{"compound": "BiSnTe", "space_group": "P-3m1", "method": "r2SCAN+rVV10", "bulk modulus [GPa]": 31}
{"compound": "Sc2NiPt3Ga2", "space_group": "P3m1", "method": "DFT (r2SCAN)", "bulk modulus [GPa]": 155}
{"compound": "Y3Sc4Pt4", "space_group": "Immm", "method": "DFT (r2SCAN)", "bulk modulus [GPa]": 99}
{"compound": "Bi6HfO8(PO4)2", "space_group": "C2", "method": "DFT (r2SCAN)", "bulk modulus [GPa]": 60}
{"compound": "Sr5Rh2", "space_group": "C2/c", "method": "DFT (r2SCAN)", "bulk modulus [GPa]": 27}
{"compound": "Ba2NiIrGa6", "space_group": "R-3m", "method": "DFT (r2SCAN)", "bulk modulus [GPa]": 78}
{"compound": "Sr3ZnIn", "space_group": "P21/m", "method": "DFT (r2SCAN)", "bulk modulus [GPa]": 20}
{"compound": "Ca3LaH9", "space_group": "Cm", "method": "DFT (r2SCAN)", "bulk modulus [GPa]": 47}
{"compound": "Sr4As2BrI", "space_group": "R-3m", "method": "HISS", "bulk modulus [GPa]": 29}
{"compound": "Wadsley–Roth Nb12WO33", "method": "DFT (r2SCAN)", "bulk modulus [GPa]": 170}
{"compound": "SrLa4Pd4", "space_group": "I4/m", "method": "DFT (r2SCAN)", "bulk modulus [GPa]": 42}
{"compound": "ordered Mg0.5Zn0.5S", "space_group": "P-4m2", "method": "DFT (r2SCAN)", "bulk modulus [GPa]": 68}
{"compound": "KTP-type KCr(PO4)F", "method": "r2SCAN+U", "bulk modulus [GPa]": 87}
{"compound": "barium tungstate", "space_group": "P2_1/m", "method": "DFT (r2SCAN)", "bulk modulus [GPa]": 58, "observed": "BaWO4 (scheelite, I41/a): bulk modulus = 52 GPa (300 K, powder x-ray diffraction under pressure)"}
{"compound": "CrTi3Se6", "space_group": "R-3", "method": "DFT (r2SCAN)", "bulk modulus [GPa]": 54}
{"compound": "Ti10Ge5N18", "space_group": "Cm", "method": "DFT (r2SCAN)", "bulk modulus [GPa]": 202}